Calculated properties

Task: estimate the r²SCAN with hybrid band edges result for the amorphous P0.7Lu0.3O2.2/GaN insulator-semiconductor interface (remark: a learned potential made the glass).
Answer: hole barrier 1.796 eV

Task: estimate the r²SCAN+rVV10 result for the TaGe2(0001) [P6222]/YSi(010) [Cmcm] interface.
Answer: work of separation 2.33 J/m², shortest distance across 2.74 Å and contact potential 2.00 eV

Task: estimate the r²SCAN+rVV10 result for RbSc5Te8 (C2/m, monoclinic) (at 600 K).
Answer: cubic forces at classical thermal displacements percent of harmonic 29, four phonon percent of heat carrying phonons scattering 26 and tunnelling percent of conductivity 30

Q: What does r²SCAN+rVV10 give for the Al(100) [Fm-3m]/Ba2CaWO6(110) [I4/m] interface (remark: this method failed a lab check: work of separation)?
A: The work of separation is 1.30 J/m².

Task: estimate the HSE result for N on O's site in SrSnO3 (Imma) (site 8g at 0.25 0.04 0.25) (remark: The perfect crystal gains by a distortion that a defect or a carrier set off in another calculation, so it is probably unstable at 0 K, and these numbers are for the undistorted form).
Answer: transition level above valence band (+1/0) 1.28 eV, transition level below conduction band (+1/0) 2.19 eV, transition level above valence band (0/-1) 2.24 eV and transition level below conduction band (0/-1) 1.23 eV

Q: What does r²SCAN give for Ni3MnSe6 (R3)?
A: The bulk modulus is 82 GPa.

Q: What does r²SCAN give for Ag5In2 (C2/c, monoclinic)?
A: The states at the Fermi level per eV per atom of its element (Ag 4d) is 0.048, the states at the Fermi level per eV per atom of its element (In 5s) is 0.13 and the states at the Fermi level per eV per atom of its element (In 5p) is 0.44.

Task: estimate the r²SCAN result for CoCu2Pt8 (C2/m, monoclinic).
Answer: states at Fermi level with spin-orbit coupling 0.86 per eV per atom and cohesive energy with spin-orbit coupling 4.97 eV/atom

Task: estimate the r²SCAN result for MnRhTi4 (P4/mmm, tetragonal).
Answer: mean interband ε2 from 800 to 2500 nm 44

Task: estimate the r²SCAN result for GePd3Sb4Sr2 (P-4m2, tetragonal).
Answer: quadrupole coupling size (Ge) 49.0 MHz and highest NQR line (Ge) 8.16 MHz

Task: estimate the r²SCAN result for Ag2SnZn (P4/mmm, tetragonal).
Answer: states at the Fermi level per eV per atom of its element (Ag 4d) 0.043, states at the Fermi level per eV per atom of its element (Zn 3d) 0.006, states at the Fermi level per eV per atom of its element (Sn 5s) 0.092 and states at the Fermi level per eV per atom of its element (Sn 5p) 0.38

Task: estimate the r²SCAN result for KPu(PO4)2 (C2/m).
Answer: energy above hull 59 meV/atom, cohesive energy 5.39 eV/atom, density 4.11 g/cm³ and formation energy with spin-orbit coupling -2.619 eV/atom

Task: estimate the TASK result for a freestanding sheet of At2Pb.
Answer: ionization energy 6.22 eV

Task: estimate the r²SCAN result for Cu3Mo2O9 (P-1, triclinic).
Answer: elastic constant (C24) -11.4 GPa, elastic constant (C25) 6.9 GPa, elastic constant (C26) -12.7 GPa, elastic constant (C34) -17.6 GPa, elastic constant (C35) 10.9 GPa and elastic constant (C36) -21.7 GPa

Q: What does r²SCAN give for CaGeSe2 (P4/mmm)?
A: The energy above hull is 81 meV/atom, the cohesive energy is 3.95 eV/atom and the density is 4.61 g/cm³.

Task: estimate the r²SCAN result for CoNi5 (Cmmm, orthorhombic).
Answer: magnetisation 1.03 T and spin polarisation at Fermi level -71 %

Task: estimate the r²SCAN result for CdZn3Se3Te (Cm) (+3% uniaxial strain along [001]).
Answer: volume 26.0 Å³ per atom

Q: What does r²SCAN give for alpha-copper thiocyanate?
A: The volume is 16.1 Å³ per atom.
In the lab, CuSCN (Pbca) shows a volume of 16.53 Å³/atom (diffraction).

Task: estimate the r²SCAN result for SrCu2GeS4 (C2).
Answer: nearest neighbours (Cu–S) 2.21 Å, nearest neighbours (Ge–S) 2.23 Å and nearest neighbours (Sr–S) 3.11 Å

Task: estimate the r²SCAN result for GaLiNi (P63/mmc, hexagonal).
Answer: width of hyperbolic range 0.00 eV and mean interband ε2 from 800 to 2500 nm 23

Q: What does r²SCAN give for Ga6Ni4Y (P-6m2, hexagonal)?
A: The states at the Fermi level is 0.45 per eV per atom.

Q: What does r²SCAN with HSE06 band edges give for antisite K on the Mg sublattice (KMg) in cubic perovskite potassium magnesium trifluoride (remark: further charges may be stable)?
A: The transition level above valence band (0/-1) is 3.08 eV and the transition level below conduction band (0/-1) is 6.52 eV.

Q: What does r²SCAN give for Hf4BiAsP2 (P-6m2)?
A: The unscreened plasma energy of free electrons is 2.47 eV, the least unscreened plasma energy over polarisations is 1.84 eV, the lowest plasmon is 19.08 eV, the sunlight absorbed by an opaque piece is 47 %, the daylight through a 10 nm film is 27 % and the width of hyperbolic range is 0.00 eV.

Q: What does r²SCAN give for AuPtY2 (Amm2, orthorhombic)?
A: The interband ε2 (0.5 eV) is 54, the interband ε2 (0.75 eV) is 58, the interband ε2 (1 eV) is 37, the interband ε2 (1.25 eV) is 28, the interband ε2 (1.5 eV) is 15 and the interband ε2 (2 eV) is 9.8.